{"formula": "orthorhombic Ir3CeSi2", "sg": "Imma", "xc": "r2SCAN", "sizes of spin moments (with spin-orbit coupling, Ce) [μB]": 0.81, "net spin moment (with spin-orbit coupling) [μB per formula unit]": 0.79}
{"formula": "tetragonal In8Ag4La", "sg": "I4/mmm", "xc": "r2SCAN", "interband ε2 (3 eV)": 12, "interband ε2 (5 eV)": 2.6}
{"formula": "tetragonal AgBa2NaO4", "sg": "P4/mmm", "case": "at 600 K", "xc": "r2SCAN", "lattice thermal conductivity [W/(m K)]": 2.2, "isotopically pure lattice thermal conductivity [W/(m K)]": 2.2, "lattice thermal conductivity in 100 nm grains [W/(m K)]": 1.9, "lattice thermal diffusivity [mm²/s]": 0.94, "isochoric heat capacity [MJ/(m³ K)]": 2.38, "heat capacity weighted anharmonic linewidth percent of frequency": 6.1}
{"formula": "triclinic AuCuF5", "sg": "P-1", "case": "at 300 K", "xc": "r2SCAN", "frequency below which heat is carried in 100 nm grains (50%) [cm-1]": 59, "frequency below which heat is carried in 100 nm grains (90%) [cm-1]": 256}
{"formula": "tetragonal SnZrRu2", "sg": "P4/mmm", "xc": "r2SCAN", "mean Bader charge (Ru) [e]": -0.99, "mean Bader charge (Zr) [e]": 1.63, "mean Bader charge (Sn) [e]": 0.35}
{"formula": "tetragonal InPd5P", "sg": "P4/mmm", "xc": "r2SCAN+SOC", "remark": "The undoped crystal's own electrons and holes change the coefficient by 10 μV/K or more up to 10²¹ per cm³ at 300 K, up to 10²¹ at 600 K and up to 10²¹ at 900 K, and the second set's often at heavier doping and lower temperature too. Those values, of which some even have their sign reversed, hang on the overlap, and on giving electrons and holes the same relaxation time. r2SCAN can close a real gap", "undoped Seebeck coefficient (300 K) [μV/K]": -1, "undoped Seebeck coefficient (600 K) [μV/K]": -3, "undoped Seebeck coefficient (900 K) [μV/K]": -4}
{"formula": "hexagonal ZnSr2GeSi2", "sg": "P6_3/mmc", "xc": "r2SCAN", "volume [Å³ per atom]": 23.8}
{"formula": "orthorhombic VOCl", "sg": "Pmmn", "xc": "r2SCAN+D4", "lattice constant a [Å]": 3.296, "lattice constant b [Å]": 3.748, "lattice constant c [Å]": 7.993, "experiment": "a = 3.78, b = 3.3, c = 7.91 Å (orthorhombic layered oxyhalide (FeOCl type), on the paper's own axes)"}
{"formula": "alpha-quartz SiO2", "sg": "P3221", "case": "B on Si's site next to N on O's site", "xc": "HSE06", "remark": "shallow levels aren't counted", "lowest stable charge [e]": -2}
{"formula": "tetragonal Pd4Mn", "sg": "I4/m", "xc": "r2SCAN", "electrons per atom (filled shells, Mn 3d)": 5.4, "band centre from the Fermi level (filled shells, Mn 3d) [eV]": -2.93, "electrons per atom (filled shells, Pd 4d)": 9.4, "band centre from the Fermi level (filled shells, Pd 4d) [eV]": -2.53}
{"formula": "BaZrO3 (110) on a cubic HfO2 (110) substrate, lattice match 3", "xc": "r2SCAN+rVV10 with HSE06 band edges", "valence offset (film less substrate) [eV]": -0.487, "conduction offset (film less substrate) [eV]": -1.24}
{"formula": "tetragonal Ga2Zn2Mg", "sg": "I4/mmm", "xc": "r2SCAN", "remark": "metallic, and in good metals electrons carry most of the heat", "bulk over shear modulus": 1.96, "longitudinal sound speed [km/s]": 4.55, "transverse sound speed [km/s]": 2.51, "mean sound speed [km/s]": 2.80, "Debye temperature [K]": 322, "minimum lattice thermal conductivity [W/(m K)]": 0.80}
{"formula": "tetragonal Ru2MgSc3", "sg": "P4/mmm", "xc": "r2SCAN", "remark": "without LO-TO splitting", "highest zone-center phonon frequency [cm⁻¹]": 315}
{"formula": "Sc3InN (110)/trigonal Si3N4 (10-10) interface", "xc": "r2SCAN+rVV10", "remark": "this method failed a lab check: work of separation", "work of separation [J/m²]": 3.22}
{"formula": "rhombohedral Ac2H4Se", "sg": "R-3m", "xc": "r2SCAN", "band centre from the valence band top (filled shells, Se 4p) [eV]": -1.40}
{"formula": "Ag2SeO4", "sg": "Fddd", "xc": "r2SCAN", "distance to the next valence band [eV]": 0.00}